Computed values

Compound	Space group	System	experiment	Theory	Remark	Result
C<sub>14</sub>H<sub>10</sub>BrN<sub>3</sub>	No. 9	-	-	r²SCAN+rVV10	-	effective electron mass at 28° to the [101] direction 1.3 m_e; effective electron mass at 27° to the [10−1] direction 5.4 m_e
zeta-niobium pentoxide	-	-	-	r2SCAN meta-GGA	-	mass-specific heat capacity at 300 K 0.492 J/g·K
Tl<sub>2</sub>Cu<sub>2</sub>NpS<sub>4</sub>	No. 12	-	-	r2SCAN meta-GGA	-	heat of formation -0.95 eV per atom
HgCdSe<sub>2</sub>	No. 122	-	-	r²SCAN+rVV10	-	G 13.5 GPa; modulus of elasticity in tension 37.4 GPa; transverse contraction ratio 0.38; theoretical density 6.82 g cm⁻³; bulk modulus −V(∂P/∂V) 53.7 GPa; universal anisotropy 1.4
Sr2CaPbO	P4/mmm	-	-	r²SCAN+rVV10	-	G 43 GPa; modulus of elasticity in tension 101 GPa
Mg<sub>5</sub>Bi<sub>2</sub>Te<sub>2</sub>	No. 122	-	-	r²SCAN+rVV10	-	bulk modulus K 37 GPa
NiRh<sub>2</sub>Pt<sub>6</sub>	No. 12	-	-	r2SCAN meta-GGA	-	magnitude of m<sub>s</sub>(Ni) with SOC 1.06 μ_B; magnitude of m<sub>s</sub>(Rh) with SOC 0.81 μ_B; magnitude of m<sub>s</sub>(Pt) with SOC 0.31 μ_B; net spin magnetisation including spin-orbit coupling 4.37 μB per formula unit
VMn<sub>2</sub>Si	No. 123	ε<sub>biax</sub> = +1.5% in the (001) plane	-	WC	-	orbital magnetic moment of the most magnetic element 0.016 μ_B; total energy per atom referenced to zero strain 6.521 meV/atom; mean in-plane normal stress in the tension-positive convention 6.369 GPa
ErCuGe	No. 186	-	-	r2SCAN meta-GGA	-	bulk modulus K 100 GPa
hexagonal Dy3CuGeSe7	P63	Cu on the Dy site, in the growth that favours it most	-	r²SCAN with HSE06 band edges	-	defect formation energy ΔH<sub>D</sub>,q (q = -1, E<sub>F</sub> = E<sub>V</sub>) 2.41 eV; defect formation energy ΔH<sub>D</sub>,q (q = -2, E<sub>F</sub> = E<sub>V</sub>) 3.52 eV
Li2CaNbF8	I-4	-	-	r2SCAN meta-GGA	-	depth of the other spin channel's band edge below the valence band maximum 4.62 eV; energy of the other spin channel's band edge above the conduction band minimum 0.61 eV
hafnium silicate	No. 141	vacancy-mediated C diffusion on the O sublattice, zircon-type, net charge 0	-	HSE06 hybrid DFT	In r2SCAN a form with the empty site further from the guest, or the host further rearranged, lies up to 0.8 eV below the lowest compact form	migration energy barrier along the [1 0 0] direction 1.86 eV
Pd<sub>2</sub>Zn<sub>3</sub>	No. 166	-	-	r2SCAN meta-GGA	-	Drude plasma energy ħΩ_p 6.55 eV; rms Fermi velocity ⟨v_F²⟩^(1/2) 11.2 ×10⁵ m/s; product of resistivity and mean free path 13.1 ×10⁻¹⁶ Ω m²; smallest intraband plasma frequency 4.90 eV; largest intraband plasma frequency 7.24 eV; ρλ along the most favorable axis 11.0 ×10⁻¹⁶ Ω m²
Sb2AsS2	C2/m	-	-	r²SCAN+rVV10	-	C<sub>11</sub> 59.6 GPa; C<sub>12</sub> 15.8 GPa; C<sub>13</sub> 7.1 GPa; C<sub>22</sub> 97.4 GPa; C<sub>23</sub> 34.2 GPa; C<sub>33</sub> 54.1 GPa
Ca<sub>12</sub>Cu<sub>5</sub>In	No. 71	-	-	r2SCAN meta-GGA	-	electron population outside the atomic regions per formula unit 1.70
Ba<sub>3</sub>W<sub>2</sub>O<sub>9</sub>	No. 167	vanadium substituting for W	-	r²SCAN with HSE06 band edges	further charges may be stable	zero-phonon line energy E<sub>ZPL</sub> for capture of an electron by the defect with charge 0 3.77 eV
NaLiReCl<sub>6</sub>	No. 163	-	-	r2SCAN meta-GGA	-	average Bader charge of Na 0.90 e; average Bader charge of Li 0.91 e; average Bader charge of Re 1.85 e; average Bader charge of Cl -0.61 e
BaPt2Zn	R-3m	-	-	r2SCAN meta-GGA	-	spectral position of the reflectivity minimum 440 nm; reflectivity at the dip 40 %
carbon dioxide	No. 60	under 8 GPa	-	rVV10	-	calculated minimum vertical band gap 6.610 eV
Sc<sub>2</sub>PdSn<sub>2</sub>	No. 12	-	-	r2SCAN meta-GGA	-	C<sub>46</sub> -2.3 GPa
ThBi<sub>2</sub>	No. 129	-	-	r²SCAN+rVV10	-	average Bader charge of Th 1.68 e; average Bader charge of Bi -0.84 e
Ti<sub>4</sub>AlN<sub>3</sub> MAX phase	-	ε<sub>biax</sub> = +3% in the (10-10) plane	unstrained Ti4AlN3 (P63/mmc): volume = 11.33 Å³/atom (diffraction)	HSE12s	-	mean atomic volume 11.5 Å³/atom
TaIrGe	No. 111	-	-	TASK	-	density of states within about 0.4 eV of the Fermi energy 0.112 states/eV per atom
tantalum hemicarbide	No. 140	-	Ta2C (P-3m1): formation enthalpy = -197.5 kJ/mol (298 K)	HSE06 hybrid DFT	-	heat of formation -0.20 eV per atom
MgTiIn	Pmmn	-	-	r2SCAN meta-GGA	-	V<sub>zz</sub> at the Mg nucleus -0.87 ×10²¹ V/m²; η<sub>Q</sub>(Mg) 0.36; magnitude of e²qQ/h at the Mg site 4.18 MHz; highest-frequency Mg NQR line 1.22 MHz; V<sub>zz</sub> at the Ti nucleus -2.38 ×10²¹ V/m²; η<sub>Q</sub>(Ti) 0.86
CsCuCl<sub>6</sub>	No. 2	-	-	r²SCAN+rVV10 shifted to the HSE06 gap	-	refractive index in the long-wavelength limit 2.01; high-frequency dielectric constant ε<sub>∞</sub> 4.06; n at 589 nm 2.05; optical anisotropy Δn in the long-wavelength limit 0.146; birefringence at a wavelength of 589 nm 0.759; direct absorption onset at α = 1 μm⁻¹ 1.97 eV
arsenic oxytrifluoride	No. 1	electrons in the conduction band	-	r²SCAN+SOC	-	600 K Seebeck coefficient when doped to 1e+18 carriers per cubic centimeter -551 μV/K; 600 K Seebeck coefficient when doped to 1e+19 carriers per cubic centimeter -354 μV/K; 600 K Seebeck coefficient when doped to 1e+20 carriers per cubic centimeter -170 μV/K; 600 K Seebeck coefficient when doped to 1e+21 carriers per cubic centimeter -53 μV/K
Cd<sub>2</sub>FeO<sub>3</sub>Cl	No. 129	-	-	rev-vdW-DF2	-	mean atomic volume 14.0 Å³/atom
ZrSiO4	I41/amd	La on Zr's site next to interstitial H	-	HSE06 hybrid DFT	-	pairing energy (Fermi level at the valence band maximum, positive means attraction) 0.12 eV; pairing energy (Fermi level in the middle of the gap, positive means attraction) 0.48 eV; pairing energy (Fermi level at the host's own trapped electron's level, positive means attraction) -0.04 eV; pairing energy (neutral defects, positive means attraction) 5.81 eV
Ba<sub>11</sub>GaSb<sub>9</sub>	No. 45	-	-	r²SCAN+rVV10	-	energy above the convex hull 7 meV/atom; atomisation energy per atom 3.76 eV per atom; theoretical density 5.44 g cm⁻³; spin-orbit-corrected formation energy per atom -1.255 eV per atom
palladium monotelluride	No. 131	-	PdTe (P63/mmc): volume = 21.17 Å³/atom (diffraction)	r2SCAN meta-GGA	-	mean atomic volume 27.3 Å³/atom
GaAlN2	I-42d	(102) surface, ending in GaAlN2 over GaAlN2, from the bulk band edges	-	r2SCAN meta-GGA	-	surface ionisation energy 6.25 eV